Computed values

cubic Ca₃AlN in Pm3̄m
functional: r2SCAN meta-GGA
V/N: 23.4 Å3/atom

tetragonal SrNiGe in P4/nmm
functional: r2SCAN meta-GGA
V/N: 21.9 Å3/atom
measured: SrNiGe (Pnma): volume 22.71 Å³/atom (293 K, diffraction)

orthorhombic FeSi₄ in Fmmm
functional: r2SCAN meta-GGA
V/N: 14.0 Å3/atom

VIr4Ga3 in I4/mmm
functional: r2SCAN meta-GGA
V/N: 13.9 Å3/atom

Ta3Rh4Cu in Pmma
functional: r2SCAN meta-GGA
V/N: 14.9 Å3/atom

filled skutterudite SrFe₄Sb₁₂
functional: r2SCAN meta-GGA
V/N: 23.1 Å3/atom

FeZn2Al6 in P-62m
functional: r2SCAN meta-GGA
V/N: 14.5 Å3/atom

Mg3ZnO4 in P-6m2
functional: GGA-PBEsol
V/N: 11.1 Å3/atom

tetragonal InMoSbO₆ in P4₂nm
functional: r2SCAN meta-GGA
V/N: 12.0 Å3/atom

Zn2GeSiP4 in I-4
functional: r2SCAN meta-GGA
V/N: 19.4 Å3/atom

tetragonal Sr₂Cu₂MgO₂S₂ in I4/mmm
functional: r2SCAN meta-GGA
V/N: 15.6 Å3/atom

triclinic C₁₄H₁₆Cl₂N₂O₆ in P1̄
functional: r2SCAN+D3(BJ)
V/N: 9.4 Å3/atom
measured: volume 9.91 Å³/atom (180 K, diffraction)

Fe2Co5Ir in I4/mmm
functional: r2SCAN meta-GGA
V/N: 11.7 Å3/atom

hexagonal KAlSi in P6̄m2
functional: r2SCAN meta-GGA
V/N: 28.4 Å3/atom

CuInSn2O6 in R3, -1.5% uniaxial strain along [0001]
functional: PET-OMat-S (machine-learned potential)
V/N: 12.8 Å3/atom

Rb3Y6Ni4Bi5Se2 in R3m
functional: r2SCAN meta-GGA
V/N: 31.1 Å3/atom

cubic Rh₃Sn in Pm3̄m
functional: MACE-MPA-0 (machine-learned potential)
V/N: 15.5 Å3/atom

trigonal Co₃Si₂O₅(OH)₄ in P31m
functional: r2SCAN+U+rVV10
V/N: 9.9 Å3/atom

monoclinic RbSrPu₂I₈ in P2/m
functional: r2SCAN+U
V/N: 48.4 Å3/atom

In7GaP2As6 in Pmm2
functional: GAM
V/N: 29.0 Å3/atom

rhombohedral In₃Al₂P₄Bi in R3m
functional: r2SCAN+rVV10
V/N: 25.5 Å3/atom

cubic Li₂AgIn in F4̄3m
functional: MACE-MPA-0 (machine-learned potential)
V/N: 18.1 Å3/atom
measured: volume 17.74 Å³/atom (diffraction)

rhombohedral K₂BaSnI₆ in R3, P = 4 GPa
functional: HSE06 hybrid DFT
V/N: 39.1 Å3/atom

monoclinic Y₆AsP₂S₃ in C2/m
functional: r2SCAN meta-GGA
V/N: 22.4 Å3/atom

orthorhombic Sr₂CoFeO₆ in Cmmm
functional: r2SCAN+U
V/N: 11.4 Å3/atom

cubic Ca₃Au in Pm3̄m
functional: r2SCAN meta-GGA
V/N: 29.7 Å3/atom
measured: Ca3Au (Pnma): volume 33.03 Å³/atom (diffraction)

orthorhombic HfMoGe in Pnma
functional: r2SCAN meta-GGA
V/N: 17.1 Å3/atom

monoclinic Ti₆ZnGa₂ in C2/m
functional: r2SCAN meta-GGA
V/N: 16.3 Å3/atom

SrMg6Sn2 in P4/mmm
functional: r2SCAN meta-GGA
V/N: 25.8 Å3/atom

triclinic AgCoF₆ in P1̄
functional: B3LYP
V/N: 14.8 Å3/atom

TiZr3SSe7 in P3m1
functional: optB88-vdW
V/N: 24.8 Å3/atom

tetragonal Mg₂TaAl₅ in I4/mmm
functional: r2SCAN meta-GGA
V/N: 17.0 Å3/atom